Computed values

With r2SCAN + spin-orbit coupling, we obtain for Ti6Co5Zn [Immm] a magnetic hardness parameter κ of 0.27 and a μ₀M_spin of 0.30 T. Calculations on CoPt [Cmcm] with r2SCAN + spin-orbit coupling yield a magnetic hardness parameter κ of 1.67, a BH_max limit of 235 kJ/m³ and a μ₀M_spin of 1.09 T. When CoPt (L1_0, P4/mmm) is measured, the saturation magnetisation is 1.01 T (298 K). With r2SCAN + spin-orbit coupling, we obtain for HfMnP [Pnma] a magnetic hardness parameter κ of 1.08, a BH_max limit of 63 kJ/m³ and a μ₀M_spin of 0.56 T. As measured, HfMnP (Pnma) has a saturation moment per atom of 0.6667 μB (orthorhombic TiNiSi-type, 2 K, magnetometry).